Simulation summary

Formula  Space group  Case  Theory  Remark  Result  experiment
Ag4AsITe4  I-4, tetragonal  temperature: 600  PET-MAD, anharmonic (SCPH), on a structure that the potential relaxed and DFT didn't  -  MLIP-based SCPH lattice vibrational free energy at 600 K -262.9 meV atom⁻¹; vibrational entropy at 600 K from SCPH with a machine-learning potential 671 J/(mol K); lowest temperature of dynamical stability from SCPH with an MLIP 0.0 K; degree of anharmonicity σ at 600 K from SCPH with a machine-learning interatomic potential, neglecting zero-point vibrations 0.51  -
D03 Ni3Sn  -  -  r2SCAN  -  ΔE_hull 56 meV atom⁻¹; E_coh 4.38 eV atom⁻¹; electronic density of states at the Fermi level N(EF) 0.65 per eV per atom; band value of the electronic specific heat coefficient 6.16 mJ/(mol K²); ρ 9.71 g cm⁻³; E_form (SOC) -0.077 eV atom⁻¹  Ni3Sn (LT, P63/mmc): formation enthalpy = -93.8 kJ/mol (298 K); Ni3Sn (P63/mmc): Sommerfeld coefficient = 9 mJ/(mol K²) (from the heat capacity, on a polycrystal)
AgPd3Zn4  Pmmm, orthorhombic  -  r2SCAN  -  ΔE_hull 27 meV atom⁻¹; E_coh 3.07 eV atom⁻¹; electronic density of states at the Fermi level N(EF) 0.29 per eV per atom; band value of the electronic specific heat coefficient 5.44 mJ/(mol K²); ρ 10 g cm⁻³  -
CoGaRuTa  F-43m, cubic  +2% biaxial strain in the (111) plane, other dimensions held  PBEsol+DMFT  -  electronic specific heat coefficient 19.724 mJ/(mol K²)  -
Ba2GaNi2  R-3m, rhombohedral  -  r2SCAN+rVV10  -  ΔE_hull 0.0 meV atom⁻¹; E_coh 3.70 eV atom⁻¹; electronic density of states at the Fermi level N(EF) 0.77 per eV per atom; band value of the electronic specific heat coefficient 9.10 mJ/(mol K²); ρ 5.48 g cm⁻³  -
CoNbRh2  P4/mmm, tetragonal  -  PBEsol+DMFT  -  electronic specific heat coefficient 8.384 mJ/(mol K²)  -
AgAs2O2Y2Zn  P-4m2, tetragonal  -  r2SCAN  -  molar heat capacity at constant volume at 50 K 59.2 J/(mol K); molar heat capacity at constant volume at 100 K 113.6 J/(mol K); molar heat capacity at constant volume at 200 K 160.8 J/(mol K); molar heat capacity at constant volume at 298 K 178.4 J/(mol K); molar heat capacity at constant volume at 600 K 193.6 J/(mol K); molar heat capacity at constant volume at 1000 K 197.6 J/(mol K)  -
AgLaNiP2  P4/nmm, tetragonal  -  r2SCAN  -  ΔE_hull 12 meV atom⁻¹; E_coh 4.57 eV atom⁻¹; electronic density of states at the Fermi level N(EF) 0.27 per eV per atom; band value of the electronic specific heat coefficient 3.15 mJ/(mol K²); ρ 6.96 g cm⁻³  -
Ba3Nb2NpO9  P-3m1, trigonal  -  r2SCAN  -  ΔE_hull 39 meV atom⁻¹; E_coh 6.44 eV atom⁻¹; electronic density of states at the Fermi level N(EF) 0.29 per eV per atom; band value of the electronic specific heat coefficient 10.3 mJ/(mol K²); ρ 7.25 g cm⁻³; E_form (SOC) -3.180 eV atom⁻¹  -
Er3GaS6  Cmc2_1, orthorhombic  -  r2SCAN  -  molar heat capacity at constant volume at 50 K 63 J/(mol K); molar heat capacity at constant volume at 100 K 137 J/(mol K); molar heat capacity at constant volume at 200 K 206 J/(mol K); molar heat capacity at constant volume at 298 K 228 J/(mol K); molar heat capacity at constant volume at 600 K 244 J/(mol K); molar heat capacity at constant volume at 1000 K 247 J/(mol K)  -
IrNiW2  Pmm2, orthorhombic  -  PBEsol+DMFT  -  electronic specific heat coefficient 6.548 mJ/(mol K²)  -
AlNiPdRh  F-43m, cubic  (110)-oriented surface, 6.3 Å film  PBEsol+DMFT  -  electronic specific heat coefficient 64.64 mJ/(mol K²)  -
AgAu4Cu3  Pmma, orthorhombic  -  r2SCAN  -  ΔE_hull 39 meV atom⁻¹; E_coh 3.55 eV atom⁻¹; electronic density of states at the Fermi level N(EF) 0.26 per eV per atom; band value of the electronic specific heat coefficient 4.96 mJ/(mol K²); ρ 14.72 g cm⁻³; E_form (SOC) -0.033 eV atom⁻¹  -
a-Ta0.41Hf0.33Ge0.26O2.21  -  -  r2SCAN+rVV10  a learned potential made the glass  vibrational entropy S_vib at room temperature 2.39 k_B per atom; ZPE 72.6 meV atom⁻¹  -
AgNiZn4  C2/m, monoclinic  (100)-oriented surface, 4.3 Å film  PBEsol+DMFT  -  electronic specific heat coefficient 8.286 mJ/(mol K²)  -
NTa  P-62m, hexagonal  -  r2SCAN, quasi-harmonic to first order, at constant pressure, with the electrons' part, if any  -  r2SCAN-calculated heat capacity Cp at room temperature 36.4 J/(mol K)  heat capacity = 41 J/(mol K) (ε, hexagonal)